First-principles data

- Ga3Al2BN6 (P3m1, #156): PBEsol lowest Γ-point phonon frequency excluding acoustic modes (imaginary reported as negative) 82.86 cm^-1, direction-averaged optical dielectric constant 5.353, static refractive index n(0) averaged over directions 2.314, birefringence (n_e − n_o) -0.025
- Mg2ScPd3 (P4/mmm, #123): BEEF-vdW lowest Γ-point phonon frequency excluding acoustic modes (imaginary reported as negative) 81.20 cm^-1
- PtSeSO8 (Cm, #8), -1.6% (010) biaxial strain: PET-OMat-S+D3(BJ) (machine-learned potential) lowest Γ-point phonon frequency excluding acoustic modes (imaginary reported as negative) 70.05 cm^-1
- GeAs2Te4 (R-3m), -1.2% biaxial strain in the (0001) plane: LDA lowest Γ-point phonon frequency excluding acoustic modes (imaginary reported as negative) 27.65 cm^-1
- marcasite-type FeSe2, +2% (010) biaxial strain: r²SCAN lowest Γ-point phonon frequency excluding acoustic modes (imaginary reported as negative) 149.4 cm^-1, direction-averaged lattice contribution to the thermal conductivity at 300 K 20.54 W m-1 K-1, isotropic average of the lattice thermal conductivity tensor at 300 K in the absence of isotopic disorder 24.12 W m-1 K-1; vs measured: unstrained FeSe2 (Pnnm): thermal conductivity = 7.96 W/(m K) (polycrystal, 99.7% dense, 300 K, less the electrons' part, laser flash)
- ordered Ba0.5Sr0.5PbO3 (Imm2, #44): PBEsol lowest Γ-point phonon frequency excluding acoustic modes (imaginary reported as negative) -74.50 cm^-1
- YAu2Si2 (I4/mmm, #139): optPBE-vdW lowest Γ-point phonon frequency excluding acoustic modes (imaginary reported as negative) 40.09 cm^-1
- K5H4F (C2/m, #12): PBEsol lowest Γ-point phonon frequency excluding acoustic modes (imaginary reported as negative) 76.84 cm^-1
- Ti2Co3NiAl6 (I4mm, #107), external pressure of 6 GPa: PBEsol lowest Γ-point phonon frequency excluding acoustic modes (imaginary reported as negative) 160.6 cm^-1
- InS (R-3m), -3% biaxial strain in the (0001) plane: r²SCAN+D3(BJ) lowest Γ-point phonon frequency excluding acoustic modes (imaginary reported as negative) 48.23 cm^-1
- BaCuGa2 (Cmcm, #63): r²SCAN lowest Γ-point phonon frequency excluding acoustic modes (imaginary reported as negative) 53.51 cm^-1
- Cu2AgAu (P2/m, #10), keeping the Pd2AgAu lattice: HSE06 lowest Γ-point phonon frequency excluding acoustic modes (imaginary reported as negative) 42.76 cm^-1